Simulation summary

Compound & Symmetry & Case & expt. & Method & Remark & Result \\
\hline
P63/mmc Na3Sb(0001) on Pmc21 InGaN2(100) [wurtzite (11-20)] & - & - & - & r2SCAN+rVV10 & - & work of separation 0.95 J/m²; shortest distance across 2.21 Å; interface dipole -1.85 eV \\
Hf2NbTe6 & - & neutral Te vacancy (next to 1 Hf and 2 Nb) in a sheet, 27-atom cell & - & optB88-vdW & - & density of states within about 0.4 eV of the Fermi level 0.432 states/eV per atom \\
La$_2$ZnSnBi$_3$ & P$\bar{4}$m2, No. 115 & - & - & r2SCAN+rVV10 & - & shear modulus 30.1 GPa; Young's modulus 76.7 GPa; Poisson ratio 0.27; density 8.66 g/cm³; hydrostatic bulk modulus 55.0 GPa; universal anisotropy index 0.60 \\
Ba$_2$AlSbO$_6$ & Fm$\bar{3}$m, No. 225 & - & - & DFT-r2SCAN & - & rms displacement along one axis (Ba, 0 K) 3.2 pm; rms displacement along one axis (Ba, 300 K) 6.3 pm \\
YIr$_2$Al$_4$ & Pnma, No. 62 & - & - & DFT-r2SCAN & - & reflectance (450 nm) 47 %; reflectance (550 nm) 57 %; reflectance (633 nm) 61 %; reflectance (650 nm) 62 % \\
VCoRuZn & F$\bar{4}$3m, No. 216 & - & - & DFT-r2SCAN & - & mean Bader basin volume (V) 9.4 Å³; mean Bader basin volume (Co) 12.5 Å³; mean Bader basin volume (Ru) 16.9 Å³; mean Bader basin volume (Zn) 10.8 Å³ \\
Hg$_5$S$_3$Se$_2$ & Cm, No. 8 & uniaxial [010] strain of +1.6% & - & PET-OMAD-S (machine-learned potential) & - & volume 26.8 Å³ per atom \\
Sr2Ni3RhSb4 & P-4m2 & - & - & DFT-r2SCAN & - & electrons per atom (filled shells, Ni 3d) 9.0; band centre from the Fermi level (filled shells, Ni 3d) -1.83 eV; electrons per atom (filled shells, Rh 4d) 8.6; band centre from the Fermi level (filled shells, Rh 4d) -2.42 eV; electrons per atom (filled shells, Sb 5s) 1.7; band centre from the Fermi level (filled shells, Sb 5s) -9.91 eV \\
ZnN$_4$H$_8$Cl$_2$ & C2/m, No. 12 & - & - & r2SCAN+rVV10 & - & field gradient Vzz (Zn) 7.71 ×10²¹ V/m²; field gradient's asymmetry (Zn) 0.09; quadrupole coupling size (Zn) 22.7 MHz; highest NQR line (Zn) 6.81 MHz; field gradient Vzz (N) -8.94 ×10²¹ V/m²; field gradient's asymmetry (N) 0.98 \\
Rb$_2$O$_2$ (rubidium peroxide) & Immm, No. 71 & - & - & DFT-r2SCAN & - & elastic constant (C11) 44.3 GPa; elastic constant (C12) 20.3 GPa; elastic constant (C13) 16.2 GPa; elastic constant (C22) 53.3 GPa; elastic constant (C23) 21.7 GPa; elastic constant (C33) 55.0 GPa \\
double perovskite Ca$_2$InSbO$_6$ & - & evaluated at temperature T = 600 K & - & DFT-r2SCAN & - & cubic forces at classical thermal displacements percent of harmonic 22; four phonon percent of heat carrying phonons scattering 20; tunnelling percent of conductivity 28 \\
Li(110) on Al2O3(11−20) (corundum structure) & - & - & - & r2SCAN+rVV10 & this method failed its lab check & work of separation 1.37 J/m²; work of adhesion (at most twice the metal's surface energy) 1.10 J/m²; contact angle 0 degrees \\
Ca$_2$SeS & R$\bar{3}$m, No. 166 & holes & - & r2SCAN + spin-orbit coupling & - & highest power factor over relaxation time (300 K) 5.2 ×10¹⁰ W/(m K² s); highest power factor over relaxation time (600 K) 16 ×10¹⁰ W/(m K² s); highest power factor over relaxation time (900 K) 32 ×10¹⁰ W/(m K² s) \\
MgTe & P42/mnm & - & MgTe (F-43m): band gap 3.6 eV & DSH & - & calculated smallest direct gap 3.790 eV \\
1T-tin disulfide & - & Sn self-interstitial (Sn$_\text{i}$) & - & DD-RSH-CAM & further charges may be stable & zero phonon line (electron capture at charge +3) 1.85 eV; mean phonon energy (electron capture at charge +3) 33 meV \\
Ba$_2$Sn$_3$O$_8$ & C2/m, No. 12 & O self-interstitial (O$_\text{i}$) & - & r2SCAN with HSE06 band edges & - & emission width at 300 K (electron capture at charge +1) 0.69 eV \\
Ni$_2$InSbO$_6$ & R3, No. 146 & evaluated at temperature T = 600 K & - & r2SCAN+U & - & frequency below which heat is carried (50%) 67 cm-1; frequency below which heat is carried (90%) 135 cm-1 \\
BaLaS$_2$F & P4/nmm, No. 129 & at the lattice parameters of BaLaSe$_2$F & - & DFT-HSE06 & - & calculated smallest direct gap 1.652 eV \\
SrPb$_2$SnBr$_8$ & P2/m, No. 10 & - & - & r2SCAN shifted to the HSE06 gap + spin-orbit coupling & - & refractive index at long wavelengths 2.15; electronic permittivity 4.63; refractive index at 589 nm 2.31; birefringence at long wavelengths 0.022; birefringence at 589 nm 0.026; onset of direct absorption at 1 per μm 2.81 eV \\
HfZrN$_2$O & I4mm, No. 107 & +1.5% uniaxial deformation along [110], cell otherwise fixed & - & MACE-MPA-0 (machine-learned potential) & - & energy relative to the unstrained cell 3.038 meV/atom; uniaxial stress, positive in tension 3.613 GPa \\
chalcopyrite CdSnP2 & I-42d & (101) surface, ending in half a plane of P over Cd, P and Sn & - & r2SCAN+rVV10 & - & tensile surface stress averaged over directions 2.2 N/m \\
Li2PbZnO4 & P2/m & - & - & DFT-r2SCAN & - & distance to the next valence band 0.13 eV \\
beta-arsenic tritelluride & - & holes & - & r2SCAN + spin-orbit coupling & The undoped crystal's own electrons and holes change the coefficient by 10 μV/K or more up to 10¹⁸ per cm³ at 300 K, up to 10¹⁹ at 600 K and up to 10²⁰ at 900 K, and the second set's often at heavier doping and lower temperature too. Those values, of which some even have their sign reversed, hang on the gap, and on giving electrons and holes the same relaxation time. r2SCAN usually makes a gap too narrow. HSE06 gives these bands a gap of 0.38 eV & highest power factor over relaxation time (300 K) 15 ×10¹⁰ W/(m K² s); highest power factor over relaxation time (600 K) 49 ×10¹⁰ W/(m K² s); highest power factor over relaxation time (900 K) 95 ×10¹⁰ W/(m K² s) \\
Zr$_4$Rh$_4$SbAs$_3$ & P$\bar{4}$3m, No. 215 & uniaxial [001] strain of -0.75% & - & OFR2 & - & hole mass (harmonic mean over directions) 0.386 m_e \\
(111) ScZrNi$_4$B$_4$C$_2$ surface & P4mm, No. 99 & nonmagnetic calculation & - & DFT-r2SCAN & - & surface energy 2.01 J/m² \\
Cu$_3$NbTe$_2$S$_2$ & Cmm2, No. 35 & - & - & DFT-r2SCAN & - & shear modulus 25.9 GPa; Young's modulus 63.9 GPa; Poisson ratio 0.23; density 5.33 g/cm³; hydrostatic bulk modulus 39.2 GPa; universal anisotropy index 0.29 \\
CaPtO$_3$(010) deposited on tetragonal BaTiO$_3$(210) & - & - & - & r2SCAN+rVV10 & - & shortest distance across 2.21 Å \\
Na$_2$ZnGe$_2$S$_6$ & Cc, No. 9 & - & - & DFT-r2SCAN & - & strongest Raman line 333 cm-1; strongest Raman line percent of area 27; strongest Raman line efficiency 560 ×10⁻⁹ per cm per sr; total Raman efficiency 2100 ×10⁻⁹ per cm per sr; mean electronic permittivity 4.41 \\
ZrHg$_2$In & P4/mmm, No. 123 & - & - & DFT-r2SCAN & - & absorption of a small sphere in water (400 to 700 nm) 13 μm²/μm³; absorption of a small sphere in water (700 to 1350 nm) 3.9 μm²/μm³ \\
HfFePd$_6$ & P4/mmm, No. 123 & -1.6% biaxial strain parallel to (001) & - & PET-OMat-S (machine-learned potential) & - & volume 15.2 Å³ per atom \\
Sc$_3$Ir$_2$PdAl$_3$ & P$\bar{6}$2m, No. 189 & - & - & DFT-r2SCAN & - & interband ε2 (3 eV) 15; interband ε2 (5 eV) 7.5 \\
BaTl$_2$ & Imma, No. 74 & - & - & DFT-HSE06 & - & lowest optical phonon at the zone centre (negative if imaginary) 25.44 cm⁻¹ \\